According to DD-PBE0, hexagonal bismuth oxyfluoride (P6₃mc, no. 186) has a calculated E_gap of 4.27 eV. Measurements on BiOF (P4/nmm) find a band gap of 3.64 eV (optical gap). At the r²SCAN level, cubic InPt₄Dy (F4̄3m, no. 216) shows a Dy 5d PDOS per atom integrated over occupied states of 2.2, a Dy 5d-band center vs. EF (occupied states) of -3.52 eV, a Pt 5d PDOS per atom integrated over occupied states of 8.9, a Pt 5d-band center vs. EF (occupied states) of -3.55 eV, an In 5s PDOS per atom integrated over occupied states of 1.3 and an In 5s-band center vs. EF (occupied states) of -5.63 eV. At the r²SCAN level, tetragonal Zn₃ReZr₄ (P4/mmm, no. 123) shows a closest Zr–Re contact distance of 2.83 Å and a closest Zr–Zn contact distance of 2.88 Å. At the r2SCAN+rVV10 level, LiInBr2 (Pnma) shows a main component Vzz of the EFG tensor at Li of 0.04 ×10²¹ V/m², an asymmetry parameter η of the Li EFG tensor of 0.90, an absolute value of the nuclear quadrupole coupling constant of lithium of 0.038 MHz, a highest Li NQR frequency of 0.022 MHz, a main component Vzz of the EFG tensor at In of 3.44 ×10²¹ V/m² and an asymmetry parameter η of the In EFG tensor of 0.27.